Simulation summary

1. BaNa2Si4 in Ima2, orthorhombic: r2SCAN meta-GGA hole effective mass along the c axis 0.40 mₑ, effective mass of holes in the b direction 0.66 mₑ, mh* along a 1.9 mₑ
2. ThCu2K2S4 in C2/m, monoclinic: r2SCAN meta-GGA rms displacement of K along the a axis at 298 K 0.137 Å, r.m.s. amplitude of vibration of potassium parallel to the b axis at 298 K 0.138 Å, r.m.s. amplitude of thermal vibration of K along the c-axis at T = 298 K 0.136 Å, rms displacement of Cu along the a axis at 298 K 0.118 Å, r.m.s. amplitude of vibration of copper parallel to the b axis at 298 K 0.136 Å, r.m.s. amplitude of thermal vibration of Cu along the c-axis at T = 298 K 0.134 Å
3. magnesium tungsten oxide in C2/c, monoclinic: r2SCAN+rVV10 shortest W–O bond length 1.75 Å, shortest Mg–O bond length 2.02 Å
4. PdCaAs2O6 in R3, rhombohedral: r2SCAN meta-GGA mh* (harmonic average over directions) 6.145 mₑ, Hill-averaged shear modulus GH 26.60 GPa, Young's modulus (Voigt–Reuss–Hill average) 71.28 GPa, elastic tensor component C11 127.4 GPa, elastic tensor component C12 61.18 GPa
5. chalcopyrite CdGeAs2 in I-42d: HSE06 hybrid DFT calculated VBM–CBM gap 0.45 eV; vs measured: band gap 0.57 eV
6. W2LaTlO8 in C2/m, monoclinic: r2SCAN meta-GGA calculated spin-orbit-corrected direct band-gap energy 3.27 eV
7. LuCu2O4 in I41/a: r2SCAN meta-GGA VB1–VB2 splitting in the spin channel of the VBM 0.84 eV
8. AlCo3Ni2Na2O12 in C2/m, monoclinic: r2SCAN meta-GGA magnetic moment 0.00 μB per atom
9. C4H6O2Te2 in P-1, triclinic: rVV10 K0 12 GPa
10. BeKAs in Pnma, orthorhombic: r2SCAN meta-GGA volume per atom 24.4 A^3/atom
11. CaAgK2Br5 in Cmc2_1, orthorhombic: r2SCAN+rVV10 number of electrons in occupied 3p states per K atom 6.0, centre of gravity of the occupied K 3p states with respect to the top of the valence band -12.77 eV, number of electrons in occupied 4d states per Ag atom 9.9, centre of gravity of the occupied Ag 4d states with respect to the top of the valence band -2.17 eV, number of electrons in occupied 4p states per Br atom 5.7, centre of gravity of the occupied Br 4p states with respect to the top of the valence band -2.21 eV
12. terlinguaite (Hg2OCl): r2SCAN+rVV10 E above hull 52 meV atom⁻¹, cohesive energy per atom 1.96 eV atom⁻¹, crystal density 8.48 g cm⁻³, spin-orbit-corrected formation energy per atom -0.547 eV atom⁻¹; vs measured: density 9.31 g/cm³ (terlinguaite, X-ray)
13. PaY2Rb3Te6 in C2/m, monoclinic: HSE06 hybrid DFT calculated VBM–CBM gap 0.00 eV
14. CuRhZr in Cmcm, orthorhombic: r2SCAN meta-GGA volume per atom 16.1 A^3/atom
15. HgCu2GeSe2S2 in Fmm2, orthorhombic: HSE06 hybrid DFT calculated VBM–CBM gap 0.84 eV
16. Ta3Bi7O18 in P1, triclinic, Va_O, on the 1a site, fractional coordinates 0.32, 0.47, 0.93: r2SCAN with HSE06 band edges (remark: further charges may be stable) ZPL for capture of a valence-band hole (initial charge state 0) 2.45 eV, E_rel (h⁺ capture at q = 0) 0.67 eV, ⟨ħω⟩ (h⁺ capture, initial q = 0) 46 meV, lower bound to the Huang-Rhys S factor for hole capture at a centre in charge state 0 14.6, ΔEb (classical, nonradiative hole capture, q = 0) 1.18 eV, luminescence peak if a centre of charge 0 captures a hole radiatively 1.78 eV
17. CoRhTa in P6_3/mmc, hexagonal, +3% (0001) biaxial strain, out-of-plane dimension fixed: MACE-MPA-0 (machine-learned potential) lowest q = 0 optical phonon frequency ν_opt (minus sign if imaginary) 56.85 cm^-1
18. Fe3Cr2V(PO4)6 in P1: r2SCAN+U magnetic polarization J 0.083 T
19. Sn2Pd9Te in P4/mmm, tetragonal: r2SCAN meta-GGA volume-normalised absorption cross-section of a small spherical particle in water over 400–700 nm 14 μm²/μm³, volume-normalised absorption cross-section of a small spherical particle in water over 700–1350 nm 3.2 μm²/μm³
20. Y3AgGa3Ge2 in P-62m: r2SCAN meta-GGA colour parameter L* 79, CIELAB a* -1, yellowness (b*) -3, metric chroma C*ab 3
21. V2SnSrO8 in P-3m1, trigonal: HSE06 hybrid DFT calculated smallest valence-to-conduction band separation at the same k-point 4.98 eV, calculated fundamental gap including spin–orbit effects 4.83 eV, calculated spin-orbit-corrected direct band-gap energy 4.98 eV
22. Li3VO4 in Pmn21: r2SCAN meta-GGA magnetic moment 0.00 μB per atom
23. monolayer HfS2 on Al(110): r2SCAN+rVV10 unrelaxed W_sep 0.737 J/m², vertical separation dz at the interface 2.392 Å, WF of the contact 4.123 eV, vacuum-level shift ΔE_vac upon sheet adsorption 0.919 eV
24. C20H42S2 in P-1, triclinic: r2SCAN+rVV10 E above hull 37 meV atom⁻¹, cohesive energy per atom 4.21 eV atom⁻¹, crystal density 1.19 g cm⁻³